First-principles data

Within r2SCAN, Zr$_{3}$IrGa$_{3}$Ge$_{2}$ (space group P$\bar{6}$2m, #189) (remark: metallic, and in good metals electrons carry most of the heat) is found to have a K/μ of 5.62, a speed of sound (longitudinal) of 4.43 km s⁻¹, a shear-wave speed c$_{s}$ of 1.68 km s⁻¹, an average acoustic velocity of 1.91 km s⁻¹, a Debye characteristic temperature of 219 K and a κ$_{L}$,min of 0.65 W/mK.
SiPN3 (space group Cc) was studied in r2SCAN, where its wavenumber ν̃ of the most intense IR line equals 1331 cm⁻¹, its integrated IR intensity (strongest peak) equals 1128 km/mol, its infrared intensity sum equals 7236 km/mol and its maximum polar-mode LO frequency ω$_{LO}$ equals 1487 cm⁻¹.
tetragonal In$_{2}$S$_{3}$ was studied in r2SCAN, where its α$_{a}$ (300 K) equals 10.4 ppm/°C, its coefficient of linear thermal expansion (CLTE) parallel to b at 300 K equals 10.4 ppm/°C and its α$_{c}$(300 K) equals 7.3 ppm/°C. In the lab, it shows a linear thermal expansion coefficient of 11.7 10⁻⁶/K (tetragonal beta, ordered-vacancy defect spinel, in the basal plane, 309 to 704 K, temperature-dependent synchrotron powder XRD) and a linear thermal expansion coefficient of 6.7 10⁻⁶/K (tetragonal beta, ordered-vacancy defect spinel, along c, 309 to 704 K, temperature-dependent synchrotron powder XRD).
anti-Ruddlesden–Popper Ca$_{4}$As$_{2}$O (space group I4/mmm, #139) was studied in r2SCAN, where its phonon free energy F$_{ph}$(50 K) equals 35 meV atom⁻¹, its phonon free energy F$_{ph}$(100 K) equals 31 meV atom⁻¹, its phonon free energy F$_{ph}$(200 K) equals 13 meV atom⁻¹, its phonon free energy F$_{ph}$(298 K) equals -15 meV atom⁻¹, its phonon free energy F$_{ph}$(600 K) equals -143 meV atom⁻¹ and its phonon free energy F$_{ph}$(1000 K) equals -373 meV atom⁻¹.
Ag$_{4}$SbTe$_{2}$ (space group C2, #5) was studied in r²SCAN+rVV10, where its mean Ag Bader volume equals 20.3 Å³, its mean Sb Bader volume equals 27.0 Å³ and its mean Te Bader volume equals 30.4 Å³.
DyHoErYO$_{6}$ (space group Ibca, #73) was studied in r2SCAN, where its K$_{0}$ equals 156 GPa.
Cu$_{4}$O$_{3}$ (space group I4$_{1}$/amd, #141) (on the r2SCAN structure) was studied in LC-ωPBE, where its calculated band gap E$_{g}$ equals 7.64 eV. Experiment gives Cu4O3 (I41/amd) an optical gap of 1.37 eV (the onset of strong absorption, above a weaker tail, at room temperature, by optical absorption, on a film).
the GaSb/In$_{0.5625}$Ga$_{0.4375}$As$_{0.5}$Sb$_{0.5}$ interface (substrate: GaSb(110)) was studied in HSE06 + spin-orbit coupling, where its electron barrier from GaSb into In$_{0.5625}$Ga$_{0.4375}$As$_{0.5}$Sb$_{0.5}$ equals -0.546 eV, its hole barrier from GaSb into In$_{0.5625}$Ga$_{0.4375}$As$_{0.5}$Sb$_{0.5}$ equals 0.241 eV, its calculated band gap E$_{g}$ of GaSb equals 0.593 eV and its calculated band gap E$_{g}$ of In$_{0.5625}$Ga$_{0.4375}$As$_{0.5}$Sb$_{0.5}$ equals 0.288 eV.
Mg$_{2}$ZnF$_{6}$ (space group P4$_{2}$/mnm, #136) (temperature: 300) was studied in r2SCAN, where its lattice thermal conductivity along the most conductive direction at 300 K (BTE, r2SCAN) equals 10.61 W/mK, its average LTC at 300 K excluding isotope scattering, from r2SCAN Boltzmann transport calculations equals 9.67 W/mK, its fractional four-phonon contribution to the inverse lifetime of heat-carrying phonons at 300 K from Boltzmann transport theory at the r2SCAN level equals 8.0 %, its Λ$_{50}$ at 300 K (phonon BTE, r2SCAN) equals 21.3 nm, its r2SCAN phonon thermal conductivity in the a direction at 300 K from Boltzmann transport theory equals 8.97 W/mK and its lattice thermal conductivity along the b axis at 300 K (BTE, r2SCAN) equals 8.97 W/mK.
Within MACE-MPA-0 (machine-learned potential), Sc$_{6}$Ag$_{2}$Ga$_{3}$Sn (space group I4mm, #107) is found to have a wavenumber of the lowest-lying optical phonon at the Brillouin zone centre (negative if imaginary) of 54.62 cm⁻¹.
Within r2SCAN, Sc$_{2}$Zr$_{3}$Ge$_{4}$ (space group P2$_{1}$/c, #14) is found to have a density of states at the Fermi level of 0.59 per eV per atom.
A Ge vacancy (VGe) in Ca$_{2}$Ge$_{7}$O$_{16}$ (space group P$\bar{4}$b2, #117) (site 2d at 0 0.5 0.5, in the growth that favours it most) was studied in r²SCAN with HSE06 band edges (remark: further charges may be stable), where its defect formation energy E^f for a mid-gap Fermi level equals 4.30 eV.
Within r2SCAN, LaTa2O6 (space group C2/m) is found to have a calculated fundamental gap including spin–orbit effects of 0.00 eV.
Within r²SCAN shifted to the HSE06 gap, NaNb$_{6}$O$_{15}$F (space group Amm2, #38) is found to have a refractive index in the long-wavelength limit of 2.25, a high-frequency dielectric constant of 5.08, a refractive index at a wavelength of 589 nm of 2.36, a Δn(λ → ∞) of 0.157, a birefringence (λ = 589 nm) of 0.204 and an Abbe coefficient of 16.
C$_{6}$H$_{18}$I$_{6}$N$_{2}$Pb (space group P2$_{1}$/c, #14) was studied in r²SCAN+rVV10, where its heat of formation equals -0.28 eV/atom.
Within r²SCAN+U, FeTi$_{2}$O$_{2}$(PO$_{4}$)$_{2}$ (space group P2$_{1}$/c, #14) (at 300 K) is found to have a single-grain lattice thermal conductivity κ$_{l}$ (a axis, 100 nm grain) of 3.0 W/mK, a lattice thermal conductivity along the b axis within a single 100 nm grain of 3.0 W/mK and a c-axis κ$_{ph}$ within one 100 nm crystallite of 2.6 W/mK.
Fe$_{6}$GaGe (space group P4/mmm, #123) was studied in PBEsol, where its electron-phonon mass enhancement parameter λ of minority-spin carriers equals 0.36 and its λ$_{tr}$ (minority spin) equals 0.37.
Within HISS, the (001) face of Y$_{3}$Cu$_{4}$Si$_{2}$ (space group C2/m, #12) (7.7 Å film) is found to have a calculated band gap E$_{g}$ of 0.00 eV.
Mg2ScMoO6 (space group P1) was studied in r²SCAN+U shifted to the HSE06 gap, where its refractive index at 5° from [001] at a wavelength of 589 nm equals 2.16, its refractive index at 589 nm normal to the ac plane equals 2.29 and its refractive index for 589 nm light polarised at an angle of 22° to the a-axis equals 2.38.
pyrochlore Sc$_{2}$Si$_{2}$O$_{7}$ (space group Fd$\bar{3}$m, #227) was studied in r2SCAN, where its average volume per atom equals 9.1 Å³ per atom. In the lab, Sc2Si2O7 (C2/m) shows a volume of 11.47 Å³/atom (diffraction).
Within r²SCAN+U, perovskite NaUO$_{3}$ is found to have a V$_{zz}$ at the Na nucleus of -0.72 ×10²¹ V/m², a quadrupole asymmetry parameter for sodium of 0.27, an absolute value of the nuclear quadrupole coupling constant of sodium of 1.81 MHz and a highest pure quadrupole resonance frequency of sodium of 0.918 MHz.
ScHf$_{3}$N$_{4}$ (space group Pm$\bar{3}$m, #221) was studied in G₀W₀@r²SCAN, where its G0W0 quasiparticle lifetime of electrons 2 eV above the Fermi level equals 6.9 fs, its electron inelastic mean free path λ at 2 eV in the G0W0 approximation equals 6.0 nm, its electron inelastic mean free path λ at 5 eV in the G0W0 approximation equals 1.08 nm, its hot-hole lifetime at 2 eV (G0W0) equals 6.9 fs and its inelastic mean free path (IMFP) of 2 eV holes from G₀W₀ equals 6.6 nm.
Within HSE06, PuF3 (space group P63/mmc) is found to have a calculated band gap E$_{g}$ of 3.74 eV.
Within HSE06, Ba$_{6}$Bi$_{2}$NF (space group Fm$\bar{3}$m, #225) is found to have a calculated band gap E$_{g}$ of 0.00 eV.
CsCl-type NdTl was studied in r2SCAN, where its unscreened Drude ħω_p equals 3.55 eV, its lowest plasmon excitation energy equals 4.23 eV, its width of the transparent region above the plasmon frequency equals 0.00 eV, its −Re(ε)/Im(ε) at a wavelength of 633 nm equals 0.22, its total solar absorptance of an opaque surface equals 38 % and its visible light transmittance of a 10 nm film equals 20 %.
Ga substituting for Ge (GaGe) in celsian-type BaAl$_{2}$Ge$_{2}$O$_{8}$ (site 8f at 0.14 0.07 0.89) was studied in HSE06, where its ε(+/0) − E$_{v}$ equals 1.20 eV, its E$_{c}$ − ε(+/0) equals 4.73 eV, its ε(0/-) − E$_{v}$ equals 1.47 eV and its E$_{c}$ − ε(0/-) equals 4.46 eV.
Within PET-OMAD-S (machine-learned potential), Hf$_{2}$IrPdSi$_{2}$ (space group Pmc2$_{1}$, #26) (1 + 1 superlattice) is found to have a K$_{0}$ of 185 GPa.
Pb$_{3}$Bi$_{2}$F$_{12}$ (space group P1, #1) was studied in r2SCAN, where its first-neighbor distance r(Bi–F) equals 2.12 Å and its first-neighbor distance r(Pb–F) equals 2.44 Å.
CdZnSi2As2P2 (space group P1) was studied in r2SCAN, where its magnetic moment per atom equals 0.00 μB per atom.
tetragonal WSi$_{2}$ (001) deposited on rhombohedral InGaZnO$_{4}$ (11$\bar{2}$0) was studied in r²SCAN+rVV10 (remark: this method failed a lab check: work of separation), where its W$_{sep}$ equals 2.45 J m⁻².
C on Sb's site in Hf2ZrPt4Sb4 (space group I-42m) (site 4e at 0 0 0.27) was studied in r²SCAN with HSE06 band edges, where its PL band width W(300 K) for electron capture by the 0 state equals 0.29 eV.
Sb8Te9 (space group R-3m) was studied in r²SCAN+rVV10, where its 400–700 nm absorption cross section per volume of a sphere in water in the small-particle limit equals 6.9 μm²/μm³ and its 700–1350 nm absorption cross section per volume of a sphere in water in the small-particle limit equals 1.7 μm²/μm³.